DFT (r2SCAN) run on SnAgF₆ (I4/mmm) finished: net moment = 0.0 μB/atom
r2SCAN+rVV10 run on YHTe (P-6m2) finished: net moment = 0.0 μB/atom
DFT (r2SCAN) run on AuLaGe (P6₃mc) finished: volume = 24 Å³/atom; vs expt.: volume 23.45 Å³/atom (diffraction)
PET-OMAD-S (machine-learned potential) run on Cu3Au-type SnPt₃, pressurized to 12 GPa finished: shear modulus (Hill average) = 82.67 GPa, Young's modulus (Hill average) = 225.6 GPa, elastic constant C11 = 357.4 GPa, elastic constant C12 = 236.6 GPa, elastic constant C44 = 102.0 GPa, Poisson's ratio (Hill average) = 0.364
DFT (PBEsol) run on cubic potassium hexachlorostannate (Fm-3m) finished: volume = 27 Å³/atom; vs expt.: volume 27.64 Å³/atom (diffraction)
r2SCAN+rVV10 run on TlTaKrCl6 (F-43m) finished: density = 4.53 g/cm³, energy above competing phases = 22 meV/atom, cohesive energy = 3.48 eV/atom
DFT (r2SCAN) run on cubic yttrium oxyfluoride (F-43m) finished: volume = 13 Å³/atom; vs expt.: YOF (R-3m): volume 13.10 Å³/atom (diffraction)
r2SCAN+D4 run on AsO2Cl3 (C2/c) finished: calculated band gap = 3.0 eV
PBEsol on HSE06 bands + spin-orbit coupling run on zinc-blende cadmium selenide, -2.4% strain applied along the [001] axis finished: electron mobility at 300 K (mean over directions) = 758.6 cm²/(V s), electron mobility at 300 K (along the stress) = 760.0 cm²/(V s), electron mobility at 300 K (across the stress, on average) = 758.0 cm²/(V s), hole mobility at 300 K (mean over directions) = 61.27 cm²/(V s), hole mobility at 300 K (along the stress) = 79.42 cm²/(V s), hole mobility at 300 K (across the stress, on average) = 52.19 cm²/(V s); vs expt.: unstrained CdSe (zincblende, F-43m): hole mobility 10 cm²/(V s) (intrinsic); unstrained CdSe (β, F-43m): electron mobility 500 cm²/(V s) (single crystal, 300 K, largest measured, nearly pure)
DFT (r2SCAN) run on L12 Pd₃Ti finished: density of states within about 0.2 eV of the Fermi level = 0.495 states/eV per atom, mean Fermi velocity = 2.269 10⁵ m/s
r2SCAN+rVV10 run on RbBrF₂ (C2/m) finished: density = 3.92 g/cm³, cohesive energy = 2.92 eV/atom
r2SCAN+rVV10 run on Ba3SbF4 (P4/mmm) finished: density = 5.39 g/cm³, energy above competing phases = 33 meV/atom, cohesive energy = 5.07 eV/atom
DFT (r2SCAN) run on In₂Ca (P6₃/mmc) finished: volume = 27 Å³/atom
r2SCAN+U run on Co₃Sb₂O₆ (I-43m) finished: density = 4.57 g/cm³
r2SCAN+U run on Co₃Rb₂F₁₂ (P-1) (remark: the magnetic order is undecided) finished: largest atomic moment = 3.03 μB, magnetisation = 0.00 T, lead of parallel spins over the best other order = -5 meV per magnetic atom
DFT (r2SCAN) run on RuVTa (I4mm) finished: density = 12.38 g/cm³, energy above competing phases = 54 meV/atom, cohesive energy = 6.64 eV/atom, states at Fermi level = 0.63 per eV per atom
DFT (r2SCAN) run on OsTcWSc (Pmma) finished: resistivity at 300 K of a square wire 8 nm wide in r2SCAN = 24.6 μΩ cm
DFT (r2SCAN) run on Mo₆LuSe₈ Chevrel phase finished: density = 7.52 g/cm³, cohesive energy = 4.69 eV/atom, states at Fermi level = 0.487 per eV per atom
DFT (r2SCAN) run on CuPS (Pnma) finished: net moment = 0.0 μB/atom
hybrid DFT (HSE06) run on Rb₂NaScB₂O₆ (P-3m1) finished: energy of formation = -2.5 eV/atom
DFT (r2SCAN) run on AuRbO₂ (Cmcm) finished: Debye mean of the sound speeds = 1.44 km/s, highest sound speed in any direction = 5.40 km/s, lowest sound speed in any direction = 1.02 km/s, acoustic impedance of a polycrystal = 17.6 MRayl, least lattice thermal conductivity at 300 K by Cahill's model = 0.42 W/(m K)
r2SCAN+rVV10 run on La2SeBr2 (R-3m) finished: barrier to sliding = 1.36 meV/Å²
DFT (r2SCAN) run on Ag₃Sb₄O₁₃ (R3m) finished: energy of formation = -1.0 eV/atom
DFT (PBEsol) run on Zr₂HfC₃ (I4/mmm), fixed HfTa₂C₃ cell finished: mean distance to the nearest neighbour = 2.235 Å, mean distance from the Zr site to its 6 nearest neighbours = 2.247 Å
DFT (r2SCAN) run on rock-salt scandium monoselenide (remark: doubtful) finished: phonon-limited resistivity at 300 K = 104 μΩ cm
DFT (PBEsol) run on Pt₄Ti₄SiGe₃ (P-43m) finished: density = 9.847 g/cm³, mean distance to the nearest neighbour = 2.542 Å, lattice constant a = 5.900 Å, mean distance from Ge to its 4 nearest neighbours = 2.568 Å, mean distance from Si to its 4 nearest neighbours = 2.516 Å
r2SCAN+rVV10 run on TcNa₃O₂N₂ (Fmm2) finished: volume = 16 Å³/atom
rev-vdW-DF2 run on NbNaOBr₄ (C2) finished: energy of formation = -1.5 eV/atom
DFT (r2SCAN) run on KCuMnS2 (I-4m2) finished: volume = 20 Å³/atom
r2SCAN+rVV10 run on Cr3SeBr7 (P3m1) finished: density = 4.74 g/cm³, energy above competing phases = 13 meV/atom, cohesive energy = 3.24 eV/atom
GFN1-xTB (tight binding) run on AlGa₃In₂N₆ (Pm), biaxially strained by +1.5% in the (001) plane finished: energy relative to the unstrained cell = 3.337 meV/atom, mean in-plane stress, positive in tension = 2.446 GPa
DFT (PBEsol) run on AlCo₂Mo (P4/mmm), fixed NbCo₂Al cell finished: resistivity times mean free path, ρλ (in the basal plane) = 11.02 10⁻¹⁶ Ω m², resistivity times mean free path, ρλ (along c) = 12.88 10⁻¹⁶ Ω m²